Computed values

Compound  Space group  System  Method  Remark  Result  lab value
C18H16B2F8N4  P-1  -  r²SCAN+rVV10  -  nearest neighbours (C–H) 1.08 Å; nearest neighbours (C–N) 1.32 Å; nearest neighbours (B–F) 1.39 Å  -
Ca$_{4}$O$_{3}$  P4/nmm, no. 129  -  r2SCAN  the magnetic order is undecided  net magnetic moment 0.03 μB/atom  -
Ba$_{2}$Ca$_{2}$P$_{2}$S  I4/mmm, no. 139  -  r²SCAN+rVV10  -  distance to the next valence band 0.00 eV  -
ZrRu3B  Pm-3m  -  r2SCAN  -  mean Bader basin volume (Zr) 12.7 Å³; mean Bader basin volume (Ru) 16.7 Å³; mean Bader basin volume (B) 6.4 Å³  -
BeO  P63/m  -  PBEsol  -  lowest optical phonon at the zone centre (negative if imaginary) 238.7 cm⁻¹; mean lattice thermal conductivity at 300 K 85.62 W/(m K); lattice thermal conductivity across the c axis at 300 K 57.66 W/(m K); lattice thermal conductivity along the c axis at 300 K 141.5 W/(m K); mean lattice thermal conductivity at 300 K with a single isotope of each element 85.87 W/(m K)  BeO (P63mc): thermal conductivity = 2.5 W/(cm K) (approximate), thermal conductivity = 370 W/(m K) (300 K); BeO (bromellite, P63mc): thermal conductivity = 370 W/(m K) (in the basal plane)
TlCr$_{3}$S$_{5}$  C2/m, no. 12  at 300 K  r2SCAN  -  frequency below which heat is carried (50%) 126 cm-1; frequency below which heat is carried (90%) 204 cm-1  -
CaPuO2(SeO3)2  P-1  -  r2SCAN  -  energy above hull 12 meV/atom; cohesive energy 4.75 eV/atom; density 5.13 g/cm³; formation energy with spin-orbit coupling -2.015 eV/atom  -
Rh3S4  Fd-3m  -  r2SCAN  -  reflectance (450 nm) 47 %; reflectance (550 nm) 47 %; reflectance (633 nm) 44 %; reflectance (650 nm) 44 %  -
K6O2S  C2/m  -  r²SCAN+rVV10  -  nearest neighbours (K–O) 2.52 Å; nearest neighbours (K–S) 3.13 Å  -
RbAgSiBr6  P312  -  PBEsol  -  density 3.827 g/cm³; mean distance to the nearest neighbour 2.568 Å; lattice constant a 6.890 Å; lattice constant c 7.398 Å; mean distance from the Br site to its first shell of neighbours 2.413 Å  -
Sc$_{2}$Cu$_{4}$Ni$_{2}$Ge  C2/m, no. 12  -  OFR2  doubtful: it includes the strain energy of another functional's geometry  energy of mixing from Sc2Ni6Ge and Sc2Cu6Ge in the C2/m structure -20.58 meV/atom  -
Ta$_{3}$Co  P4/mmm, no. 123  -  SOGGA  without LO-TO splitting  highest zone-center phonon frequency 206 cm-1  -
Ta$_{2}$CSeTe  P3m1, no. 156  phosphorus on the carbon site (P$_\text{C}$), 1 in 7  r²SCAN+D3(BJ)  -  density of states within about 0.4 eV of the Fermi level 0.243 states/eV per atom  -
zinc blende indium monophosphide  -  beryllium diffusing interstitially, 2+ charge state  r2SCAN  -  migration barrier (in all three dimensions) 1.05 eV  -
SrCaZnSbAs  Cmc2$_{1}$, no. 36  -  HSE06  -  calculated band gap 0.99 eV  -
LaPdAs$_{2}$  Cmcm, no. 63  -  r2SCAN  -  field gradient Vzz (La) 6.05 ×10²¹ V/m²; field gradient's asymmetry (La) 0.19; quadrupole coupling size (La) 30.1 MHz; highest NQR line (La) 6.43 MHz  -
Ba$_{2}$Mg$_{3}$ZnGe$_{4}$  P$\bar{4}$m2, no. 115  -  r2SCAN  -  interband ε2 (3 eV) 21; interband ε2 (5 eV) 6.3  -
CaLaPd$_{10}$  Pmmm, no. 47  -  r2SCAN  -  permittivity at 633 nm (ε1) -7.1; permittivity at 633 nm (ε2) 21  -
Hf$_{4}$Mn$_{3}$Rh  P2/m, no. 10  -  r2SCAN  -  bulk modulus 108 GPa  -
Ga$_{2}$Zn  C2/m, no. 12  -  HISS+SOC  -  calculated band gap 0.00 eV  -
PdAgO2  Pmmm  +1% biaxial strain in the (001) plane  PBEsol  -  lowest optical phonon at the zone centre (negative if imaginary) 116.7 cm⁻¹  -
TlZnAsO4  P21  -  r2SCAN  -  electrons per atom (filled shells, Tl 6s) 1.9; band centre from the valence band top (filled shells, Tl 6s) -2.45 eV; electrons per atom (filled shells, Tl 6p) 0.5; band centre from the valence band top (filled shells, Tl 6p) -2.73 eV; electrons per atom (filled shells, Zn 3d) 9.9; band centre from the valence band top (filled shells, Zn 3d) -4.28 eV  -
Fr$_{2}$SnI$_{4}$  -  slab cut parallel to the (100) plane, about 9 Å thick (on the ordered crystal's own axes)  HISS  -  calculated smallest direct gap 1.827 eV  -
MoWSi4  Cmmm  -  vdW-DF3-opt1  -  volume 13.5 Å³/atom  -
KBaHgAs  F$\bar{4}$3m, no. 216  -  r²SCAN+rVV10  -  mean electron effective mass 0.21 m_e  -
Ti$_{2}$RhPt$_{5}$  Pbam, no. 55  -  r2SCAN  -  resistivity times mean free path along worst axis 20.8 ×10⁻¹⁶ Ω m²  -
La3RuIn  P-1  -  r2SCAN  -  net magnetic moment 0.09 μB/atom  -
MgTiZn$_{3}$  P$\bar{1}$, no. 2  -  r2SCAN  -  resistivity times mean free path along worst axis 30.6 ×10⁻¹⁶ Ω m²  -
hexagonal CdS(10$\bar{1}$0)/monoclinic SrNb$_{2}$O$_{6}$(101)  -  -  r²SCAN+rVV10 with HSE06 band edges  -  valence offset (film less substrate) 1.90 eV; conduction offset (film less substrate) -0.42 eV  -
CoRuIr  Cmcm, no. 63  -  r2SCAN  -  states at the Fermi level 1.05 per eV per atom  -
Ru$_{2}$SbAs$_{3}$  Pm, no. 6  -  r2SCAN  -  shear modulus 107 GPa; Young's modulus 259 GPa; Poisson ratio 0.21; density 8.42 g/cm³; hydrostatic bulk modulus 148 GPa; universal anisotropy index 0.47  -
Zn$_{2}$AsSe  P$\bar{4}$m2, no. 115  -  r2SCAN  -  net magnetic moment 0.00 μB/atom  -